Formula; Space group; System; Method; Remark; Result; experimental value
Br6MgPb2; C2/m; -; r²SCAN+rVV10; -; electron band mass 0.63 m_e; -
MoNb4Ta4; I4/mmm; -; DFT-r2SCAN; -; "shear modulus 49.7 GPa; modulus of elasticity in tension 138 GPa; Poisson ratio 0.38; theoretical density 12.4 g cm⁻³; bulk modulus −V(∂P/∂V) 197 GPa; universal anisotropy 0.77"; -
As4Sn3; P-43m; for T = 600 K; r²SCAN+rVV10; -; "phonon frequency below which 50% of the heat is carried 41 cm^-1; phonon frequency below which 90% of the heat is carried 83 cm^-1"; -
Au2BaSn2; I4/mmm; -; DFT-r2SCAN; -; "average Bader charge of Ba 1.34 e; average Bader charge of Au -0.96 e; average Bader charge of Sn 0.29 e"; -
AsISe; P2_1/c; -; OFR2; -; calculated direct band gap 1.34 eV; -
AgAu2In2MgY3; Amm2; -; DFT-r2SCAN; -; "principal EFG component Vzz at the Mg site 0.39 ×10²¹ V/m²; η of the EFG at Mg 0.94; modulus of the magnesium nuclear quadrupole coupling e²Qq/h 1.89 MHz; max. NQR freq. (Mg) 0.505 MHz; principal EFG component Vzz at the Ag site 4.60 ×10²¹ V/m²"; -
anti-Ruddlesden-Popper Ba4OSb2; I4/mmm; -; r²SCAN+SOC; The undoped crystal's own electrons and holes change the coefficient by 10 μV/K or more up to 10¹⁸ per cm³ at 900 K, and the second set's often at heavier doping and lower temperature too. Those values hang on the gap, and on giving electrons and holes the same relaxation time. r2SCAN usually makes a gap too narrow. HSE06 gives these bands a gap of 0.95 eV; "intrinsic thermopower at 600 K -137 μV K⁻¹; intrinsic thermopower at 900 K -142 μV K⁻¹"; -
LaPtRh; P-6m2; -; DFT-r2SCAN; -; "lanthanum 5d density of states at the Fermi energy per eV per lanthanum atom 0.032; lanthanum 4f density of states at the Fermi energy per eV per lanthanum atom 0.017; rhodium 4d density of states at the Fermi energy per eV per rhodium atom 0.21; platinum 5d density of states at the Fermi energy per eV per platinum atom 0.092"; -
PtY6Zn5; Cmmm; -; DFT-r2SCAN; -; "shear modulus 37.9 GPa; modulus of elasticity in tension 96.9 GPa; Poisson ratio 0.28; theoretical density 6.56 g cm⁻³; bulk modulus −V(∂P/∂V) 72.6 GPa; universal anisotropy 0.30"; -
GeInPt4Sc2; Amm2; -; DFT-r2SCAN; -; DOS(EF) 0.32 per eV per atom; -
AgBr6Hg2Li; R-3; -; r²SCAN+rVV10; -; valence-band separation Ev1 − Ev2 0.00 eV; -
Cu3Hf2Pd; P4mm; -; DFT-r2SCAN; -; "hafnium 5d density of states at the Fermi energy per eV per hafnium atom 0.62; palladium 4d density of states at the Fermi energy per eV per palladium atom 0.10; copper 3d density of states at the Fermi energy per eV per copper atom 0.068"; -
I6K2ScTl; R3; Se dopant on an I site (site 2 of 2), sublattice concentration 1/24; RS-DDH; doubtful; calculated maximum bandgap in the neighbourhood of the Fermi energy 2.395 eV; -
Ag8F6S; R-3; -; HSE06+SOC; -; "intrinsic conductivity per unit relaxation time (σ/τ) at T = 600 K 0.00023 ×10¹⁸ per Ω m s; intrinsic conductivity per unit relaxation time (σ/τ) at T = 900 K 0.014 ×10¹⁸ per Ω m s"; -
Hf2S10TiV2; P-3m1; Bi dopant on a vanadium site, sublattice concentration 1/6; vdW-DF2; doubtful: it includes the strain energy of another functional's geometry; substitution energy E_sub 2.12 eV; -
PtCo2Ru2Al5; C2/m; -; DFT-PBEsol; -; electronic DOS in a window of about ±0.4 eV centered on the Fermi energy 0.892 states/eV per atom; -
CaCo2In3; Cmcm; -; DFT-r2SCAN; -; "d(log moment)/d(log volume) 0.64; bulk modulus −V(∂P/∂V) 52.7 GPa"; -
HoNaSe2; R-3m; -; r²SCAN and r²SCAN+rVV10; -; "high-frequency dielectric constant ε∞ 5.47; phonon contribution to the static permittivity 7.33; optical index n 2.34; birefringence Δn 0.298; reflectance R (hν < Eg) 0.161; electronic polarizability 14.2 Å³ per formula unit"; -
AuIn4S3; Pmmn; -; DFT-HSE06; -; bandgap calculated with spin–orbit coupling (SOC) 0.00 eV; -
I3InNa2; Immm; -; DFT (LDA); -; atomic volume 33.9 A^3/atom; -
Ca3Cu2Ge4; C2/m; -; DFT-r2SCAN; -; DOS(EF) 0.37 per eV per atom; -
AgIn2Mg4Sr; R-3m; -; DFT-r2SCAN; -; "distance between the nearest magnesium and silver atoms 2.66 angstrom; distance between the nearest magnesium and indium atoms 2.84 angstrom; distance between the nearest strontium and magnesium atoms 3.51 angstrom"; -
a-La2O3; -; Cr dopant on a La site; DFT-HSE06; "this method missed its lab check; a learned potential made the glass; only 3 of 6 sites gave a value; often inside a band"; σ of the vertical level E − EV over sites, q = +2 → +3 0.08 eV; -
calcium gallate; Ama2; -; DFT-r2SCAN; -; electron band mass 0.39 m_e; -
O10Tm3U2; C2/m; -; r²SCAN+U; 4f levels left out; "hull distance 5 meV atom⁻¹; theoretical density 10.41 g cm⁻³; total magnetization excluding 4f moments 1 μB per formula unit"; -
Bi2CaO6Sn; R3; -; DFT-r2SCAN; -; maximum polar LO phonon wavenumber 622 cm^-1; -
Ba2O6ReZn; Fm-3m; -; DFT-r2SCAN; -; magnetic moment at the Re site 0.45 μB; -
NiPdPtCu; P4mm; -; DFT-r2SCAN; -; net magnetization 0.39 Bohr magnetons per atom; -
silver orthovanadate; C2/c; -; vdW-DF3-opt2; -; "lattice parameter a 10.018 angstrom; unit-cell parameter b 5.035 angstrom; c-axis length 10.109 angstrom; lattice angle β 115.36 °"; a = 10.176, b = 4.978, c = 10.214 Å (single crystal, 100 K, single-crystal X-ray diffraction, on the paper's own axes)
Ir2Pd2S5; P1; -; r²SCAN+rVV10; -; formation energy -0.38 eV/atom; -
AmB2Li4O6; P4_2/mnm; -; r²SCAN shifted to the HSE06 gap; -; "high-frequency dielectric constant ε∞ 10.4; birefringence in the long-wavelength limit 3.085; birefringence at 589 nm 1.320; direct optical absorption onset E_onset at 1 μm⁻¹ 0.53 eV; calculated absorption onset relative to the band gap 0.00 eV"; -
LaGaOSe2; Pca21; Ge substituting for Ga, 1 in 8; DFT-r2SCAN; -; "total magnetic moment per cell 1 μB; max. atomic spin moment ms 0.175 μB"; -